Simulation summary

In experiments on unstrained ZnS (zincblende, F-43m), the hole mass is 0.59 m_e (300 K). DFT-PBE gives ZnS (zinc(II) sulfide) in F-43m, no. 216 (same cell size and shape as ZnSe) a hole mass (harmonic mean over directions) of 0.326 m_e.

r²SCAN+D3(BJ) gives a two-dimensional (2D) nanosheet of 4H-cadmium diiodide (1 layer thick) a cleavage energy of 0.2 J/m2.

Measurements on MgO (Fm-3m) find a volume of 9.34 Å³/atom (296 K, diffraction). rigid-ion Morse (force field) gives wurtzite magnesium monoxide a volume of 12 Å³/atom.

DFT-PBE gives LiAgGa₂Si₂ in P-3m1, no. 164 (pressure: 6 GPa) a density of states within about 0.2 eV of the Fermi level of 0.233 states/eV per atom.

r²SCAN+U gives CsSr₂Cr₂F₁₁ in I4/mmm, no. 139 a largest atomic moment of 2.37 μB, a magnetisation of 0.00 T and a lead of parallel spins over the best other order of -10 meV per magnetic atom.

r²SCAN+rVV10 predicts that Ta₂Si₂CN₄ in P-6m2, no. 187 has a largest atomic moment of 0.24 μB, a magnetisation of 0.00 T and a lead of parallel spins over the best other order of -10.3 meV per magnetic atom.

r²SCAN+rVV10 predicts that NbPSe₃ in R-3, no. 148 has a net magnetic moment of 0.0 μB/atom.

DFT-PBE predicts that CaLa₂GeO₆ in P2₁/c, no. 14 has a volume of 14 Å³/atom.